{"formula": "rhombohedral Cu1 Ni3 O6", "sg": "R3", "xc": "r²SCAN", "mass density [g/cc]": 6.18, "energy above the lowest-energy combination of other phases [meV atom⁻¹]": 15, "E_coh per atom [eV atom⁻¹]": 4.45, "total density of states (TDOS) at E_F [per eV per atom]": 0.22}
{"formula": "cubic Ba2 H6 Tc1", "sg": "Fm-3m", "xc": "r²SCAN", "mass density [g/cc]": 4.71}
{"formula": "monoclinic vanadium diarsenide", "sg": "C2/m", "xc": "r2SCAN+rVV10", "mass density [g/cc]": 7.01, "E_coh per atom [eV atom⁻¹]": 4.15, "total density of states (TDOS) at E_F [per eV per atom]": 0.127}
{"formula": "Ba6PN2", "sg": "C2/m", "xc": "r2SCAN+rVV10", "mass density [g/cc]": 4.15}
{"formula": "phoenicochroite (dilead chromate oxide)", "xc": "r²SCAN", "mass density [g/cc]": 6.98, "energy above the lowest-energy combination of other phases [meV atom⁻¹]": -30, "E_coh per atom [eV atom⁻¹]": 4.59, "experimental value": "density = 7.01 g/cm³ (phoenicochroite)"}
{"formula": "glassy Ga–Se (21 at.% Ga and 79 at.% Se)", "xc": "r2SCAN+rVV10", "remark": "a learned potential made the glass", "ρ [g/cc]": 4.47}
{"formula": "orthorhombic Nb1 P1 Zr1", "sg": "Pnma", "xc": "r²SCAN", "mass density [g/cc]": 6.97, "energy above the lowest-energy combination of other phases [meV atom⁻¹]": -86, "E_coh per atom [eV atom⁻¹]": 6.37, "total density of states (TDOS) at E_F [per eV per atom]": 0.45}
{"formula": "cubic Al1 In3 P4", "sg": "P-43m", "xc": "r²SCAN", "mass density [g/cc]": 4.24, "energy above the lowest-energy combination of other phases [meV atom⁻¹]": 9, "E_coh per atom [eV atom⁻¹]": 3.51}
{"formula": "glassy HfLaSrAlOx (Hf:La:Sr:Al = 31:24:24:21)", "xc": "r2SCAN+rVV10", "remark": "a learned potential made the glass", "ρ [g/cc]": 6.18}
{"formula": "orthorhombic calcium carbonate", "sg": "Pnma", "xc": "r²SCAN", "mass density [g/cc]": 3.22, "energy above the lowest-energy combination of other phases [meV atom⁻¹]": 282, "E_coh per atom [eV atom⁻¹]": 5.80, "experimental value": "density = 2.9 g/cm³ (aragonite, specific gravity); CaCO3 (R-3c): cohesive energy = 2850 kJ/mol, or 5.908 eV per atom (standard enthalpy of atomisation)"}
{"formula": "tetragonal Mg1 Rh4 Ti1 Zn2", "sg": "I-4m2", "xc": "r²SCAN", "mass density [g/cc]": 9.213, "mean distance to the closest neighbouring atom [Å]": 2.602, "lattice parameter along the a axis [Å]": 6.056, "unit-cell edge length c [Å]": 12.08}
{"formula": "glassy YHfTaOx (Y:Hf:Ta = 49:28:23)", "xc": "r2SCAN+rVV10", "remark": "a learned potential made the glass", "ρ [g/cc]": 7.22}
{"formula": "monoclinic Cu1 Mo1 O6 V1", "sg": "C2", "xc": "r²SCAN", "mass density [g/cc]": 5.20, "energy above the lowest-energy combination of other phases [meV atom⁻¹]": 36, "E_coh per atom [eV atom⁻¹]": 5.43}
{"formula": "trigonal Co6 H1", "sg": "P-3m1", "xc": "r²SCAN", "mass density [g/cc]": 8.72, "E_coh per atom [eV atom⁻¹]": 4.35, "total density of states (TDOS) at E_F [per eV per atom]": 0.55}
{"formula": "glassy Al-Si-O-N (cation ratio Al:Si = 60:40, N/(N+O) = 0.27)", "xc": "r2SCAN+rVV10", "remark": "a learned potential made the glass", "ρ [g/cc]": 2.94}
{"formula": "amorphous Si95Ti5 oxynitride with 12% N", "xc": "a learned potential", "ρ [g/cc]": 2.355, "total atom concentration [atoms/nm³]": 69.622, "⟨CN_cation⟩": 4.014}
{"formula": "Sr2Rh3Ir2B4", "sg": "Cmmm", "xc": "r²SCAN", "mass density [g/cc]": 9.51, "energy above the lowest-energy combination of other phases [meV atom⁻¹]": 31, "E_coh per atom [eV atom⁻¹]": 5.99, "total density of states (TDOS) at E_F [per eV per atom]": 0.27}
{"formula": "tetragonal Ba2 Hf3 O9 Sr1", "sg": "P4/mmm", "xc": "GGA-PBEsol", "mass density [g/cc]": 8.189, "mean distance to the closest neighbouring atom [Å]": 2.229, "lattice parameter along the a axis [Å]": 4.129, "unit-cell edge length c [Å]": 12.39, "mean distance d_avg of the 6 nearest atoms from the Hf site [Å]": 2.065}
{"formula": "orthorhombic Te3 Y4 Zn1", "sg": "Cmmm", "xc": "r2SCAN+rVV10", "mass density [g/cc]": 5.92, "energy above the lowest-energy combination of other phases [meV atom⁻¹]": 27, "E_coh per atom [eV atom⁻¹]": 4.60, "total density of states (TDOS) at E_F [per eV per atom]": 0.33}
{"formula": "glassy Ge–As–Se (16 at.% Ge, 17 at.% As and 67 at.% Se)", "xc": "r2SCAN+rVV10", "remark": "a learned potential made the glass", "ρ [g/cc]": 4.254, "E-modulus [GPa]": 13.925, "average coordination number": 2.497, "average bond length d_avg [Å]": 2.398, "ΔE_f [eV atom⁻¹]": -0.116}
{"formula": "tetragonal Ce1 Ge3 Ir1", "sg": "I4mm", "xc": "r²SCAN", "mass density [g/cc]": 9.30, "energy above the lowest-energy combination of other phases [meV atom⁻¹]": -32, "E_coh per atom [eV atom⁻¹]": 5.28, "total density of states (TDOS) at E_F [per eV per atom]": 0.28}
{"formula": "cubic F1 Ge8 Mn8 Pd15", "sg": "F-43m", "xc": "r²SCAN", "mass density [g/cc]": 9.23, "energy above the lowest-energy combination of other phases [meV atom⁻¹]": 103, "E_coh per atom [eV atom⁻¹]": 4.21, "total density of states (TDOS) at E_F [per eV per atom]": 0.39}
{"formula": "ScZrAg4Ga2", "sg": "P-6m2", "xc": "r²SCAN", "mass density [g/cc]": 7.825, "mean distance to the closest neighbouring atom [Å]": 2.707, "lattice parameter along the a axis [Å]": 4.492, "unit-cell edge length c [Å]": 8.586, "mean distance d_avg of the 11 nearest atoms from the Ag site [Å]": 2.890}
{"formula": "orthorhombic trisilver arsenide", "sg": "Pmmn", "xc": "r²SCAN", "mass density [g/cc]": 9.298, "mean distance to the closest neighbouring atom [Å]": 2.873, "lattice parameter along the a axis [Å]": 4.756, "length of lattice vector b [Å]": 5.798, "unit-cell edge length c [Å]": 5.162, "mean distance d_avg of the 12 nearest atoms from the As site [Å]": 2.931}
{"formula": "ZrTaN2", "sg": "P63/mmc", "xc": "r²SCAN", "mass density [g/cc]": 11.09, "energy above the lowest-energy combination of other phases [meV atom⁻¹]": 146, "E_coh per atom [eV atom⁻¹]": 7.32, "total density of states (TDOS) at E_F [per eV per atom]": 0.45}
{"formula": "orthorhombic Ag2 Al1 In1 O4", "sg": "Pbcn", "xc": "r²SCAN", "mass density [g/cc]": 6.88, "energy above the lowest-energy combination of other phases [meV atom⁻¹]": 36, "E_coh per atom [eV atom⁻¹]": 4.56}
{"formula": "NaI3O8", "sg": "P-4", "xc": "r²SCAN", "mass density [g/cc]": 4.61, "energy above the lowest-energy combination of other phases [meV atom⁻¹]": -16, "E_coh per atom [eV atom⁻¹]": 2.84}
{"formula": "rhombohedral C5 N4", "sg": "R3c", "xc": "r²SCAN", "mass density [g/cc]": 1.36, "energy above the lowest-energy combination of other phases [meV atom⁻¹]": 753, "E_coh per atom [eV atom⁻¹]": 5.61}
{"formula": "cubic Pd3 Te2", "sg": "Ia-3d", "xc": "r²SCAN", "mass density [g/cc]": 8.62, "energy above the lowest-energy combination of other phases [meV atom⁻¹]": 189, "E_coh per atom [eV atom⁻¹]": 3.58, "total density of states (TDOS) at E_F [per eV per atom]": 0.62, "experimental value": "Pd3 Te2 (Rh3Te2 type, Cmcm): density = 9.87 g/cm³ (X-ray density, X-ray diffraction)"}
{"formula": "tetragonal Ac1 Fe1 Mn1 O12 Sr3 Ti2", "sg": "I4_1/amd", "xc": "r²SCAN", "mass density [g/cc]": 6.20, "energy above the lowest-energy combination of other phases [meV atom⁻¹]": 4, "E_coh per atom [eV atom⁻¹]": 6.10}
{"formula": "melt-quenched amorphous Co–Fe–Si–B (53 at.% Co, 27 at.% Fe, 8 at.% Si and 12 at.% B)", "xc": "r²SCAN", "remark": "a learned potential made the glass", "ρ [g/cc]": 7.85}
{"formula": "hexagonal B2 Co3 Hf1", "sg": "P6/mmm", "xc": "r²SCAN", "mass density [g/cc]": 10.40, "mean distance to the closest neighbouring atom [Å]": 2.169, "lattice parameter along the a axis [Å]": 4.793, "unit-cell edge length c [Å]": 3.024, "mean distance d_avg of the 20 nearest atoms from the Hf site [Å]": 2.833, "experimental value": "a = 4.84, c = 3.036 Å (diffraction)"}